Calculated properties

r2SCAN meta-GGA gives AsCa$_2$LiO (Ima2) an optical dielectric constant of 6.61, a lowest Γ-point optical vibrational wavenumber of -77 cm⁻¹ and a highest Γ-point phonon frequency including LO–TO splitting of 476 cm⁻¹. r2SCAN+rVV10 gives CsGdSr$_2$Te$_4$ (I4/mmm) a ΔE$_f$ of -1.67 eV/atom. r2SCAN meta-GGA gives CaN$_2$W (P6$_3$/mmc) a net magnetic moment μ of 0.00 μ_B/atom. PET-OMAD-S (machine-learned potential) predicts that B2 AgSc (+2% strain applied along the [001] axis) has an energy difference ΔE with respect to the unstrained lattice of 1.042 meV atom⁻¹ and a uniaxial stress (tension positive) of 0.857 GPa. HSE03 gives InGaSe2 (R3m) a computed band gap of 0.82 eV. MACE-MPA-0 (machine-learned potential) gives Hg$_2$SeSn$_2$Te$_3$ (P4/mmm) (remark: without LO-TO splitting) an ω$_{max}$(Γ) of 99 cm⁻¹. r2SCAN+U+rVV10 predicts that AgCl$_6$FeK$_2$ (P2$_1$/c) has a ΔE$_f$ of -1.49 eV/atom. r2SCAN+D3(BJ) gives a free-standing 2D crystal of Bi$_4$GeSe$_8$Sn (Cm) (thickness 1 layer) a cleavage energy of 0.34 J/m^2. r2SCAN+rVV10 predicts that HgMoTe (P6$_3$/mmc) has a ΔE$_f$ of -0.12 eV/atom. GGA-PBEsol predicts that Al$_2$AsP (P-4m2) (under biaxial strain of +4.5% in the (001) plane) has a c$_{33}$ of 83.80 GPa, a c$_{44}$ of 55.21 GPa, an energy difference ΔE with respect to the unstrained lattice of 29.00 meV atom⁻¹, a mean biaxial stress (tension positive) of 4.574 GPa, a Hill-averaged Poisson ratio of 0.244 and a polycrystalline longitudinal sound velocity of 6.377 km/s. Experiment gives Fe2Zr (Fd-3m) a density of 7614 kg/m³ (C15 Laves, polycrystal, X-ray density). r2SCAN meta-GGA gives C15 Fe$_2$Zr a mass density of 7.53 g/cm3, a formation energy ΔE$_{cp}$ relative to the most competing phases of -86 meV atom⁻¹, a cohesive energy per atom of 5.21 eV/atom and a DOS(E$_F$) of 0.60 per eV per atom. r2SCAN+U+rVV10 gives CrO$_3$Ti (P-1) an average volume per atom of 10.2 Å³ per atom. the learned potential PET-MAD, at its own relaxed structure and not DFT's predicts that BiS$_2$Ti (R-3m) has a V$_0$ (MLIP-relaxed structure) of 21.99 Å³ per atom, a formation energy ΔE$_f$ with structures relaxed and evaluated by a machine-learned interatomic potential of -1.116 eV/atom and a MLIP energy above competing phases (MLIP-relaxed structures) of 18 meV atom⁻¹. r2SCAN+rVV10 predicts that CsPt2P2 (I4/mmm) has a net magnetic moment μ of 0.00 μ_B/atom. r2SCAN meta-GGA gives Li$_3$Sb$_2$Sc (P-3m1) a mass density of 4.35 g/cm3, a formation energy ΔE$_{cp}$ relative to the most competing phases of 11 meV atom⁻¹, a cohesive energy per atom of 3.17 eV/atom and a DOS(E$_F$) of 0.06 per eV per atom. r2SCAN meta-GGA predicts that CaNi2Cd2Zn (P6/mmm) has a net magnetic moment μ of 0.00 μ_B/atom. an optimally tuned hybrid with spin-orbit coupling gives LaO$_6$TaTi (C2) a computed band gap of 5.66 eV. HSE06 hybrid DFT gives α-copper indium selenide a net magnetic moment μ of 0.00 μ_B/atom. GGA-PBE gives AlLuPt (P-62m) a computed band gap of 0.00 eV. In experiments on B3Ir4Zn (Pmmm), the volume is 11.44 Å³/atom (diffraction). GGA-PBE gives B$_3$Ir$_4$Zn (Pmmm) an average volume per atom of 11.7 Å³ per atom. r2SCAN+U predicts that CoF$_7$Fe (Imma) has an average volume per atom of 13.5 Å³ per atom. PET-OMat-S (machine-learned potential) gives HfWN2 (P-6m2) a lowest zone-center optical phonon frequency (negative if imaginary) of 126.7 cm⁻¹. GGA-PBE gives BiLaOZn (P4/nmm) a mass density of 7.82 g/cm3, a formation energy ΔE$_{cp}$ relative to the most competing phases of 33 meV atom⁻¹, a cohesive energy per atom of 4.39 eV/atom and a DOS(E$_F$) of 0.028 per eV per atom. r2SCAN+U gives CrCs$_2$O$_3$ (C2/m) an average volume per atom of 22.1 Å³ per atom. Experiment gives PbCu6O8 (Fm-3m) a density of 6.1 g/cm³ (murdochite, calculated from unit cell, X-ray). r2SCAN meta-GGA gives PbCu6O8 (Fm-3m) a mass density of 6.03 g/cm3, a formation energy ΔE$_{cp}$ relative to the most competing phases of 13 meV atom⁻¹ and a cohesive energy per atom of 4.04 eV/atom. HSE (33% exact exchange) defect energies in mass action predicts that SnSe with Ag impurities at 10^19.1 cm⁻³, grown at 700 °C under conditions corresponding to 1 on a scale from anion-poor (0) to anion-rich (1) has a common logarithm of the number of holes per cubic centimeter of 19.85, a common logarithm of the compensating charge per cubic centimetre of 16.33 and a supersaturation of the dopant of -0.196 eV. r2SCAN meta-GGA predicts that tetragonal praseodymium vanadate (I4$_1$/amd) has an average volume per atom of 14.8 Å³ per atom. r2SCAN meta-GGA predicts that TcO(SO₄) (C2/c, no. 15) has a net magnetic moment μ of 0.43 μ_B/atom. r2SCAN meta-GGA predicts that MoO$_4$Y (I4$_1$/a) has a largest atomic magnetic moment of 0.44 Bohr magnetons, a magnetisation μ$_{0M}$ of 0.00 T and a ferromagnetic stabilization energy relative to the lowest competing magnetic order of -2 meV per magnetic atom. r2SCAN meta-GGA gives ErAlN2 (R-3m) a ΔE$_f$ of -1.54 eV/atom. GGA-PBEsol gives Al$_2$Mo$_2$Si$_4$Tc (I4/mmm) a ΔE$_f$ of -0.54 eV/atom. r2SCAN meta-GGA predicts that Sc2Cr3Si4 (Pnma) has an average volume per atom of 14.6 Å³ per atom.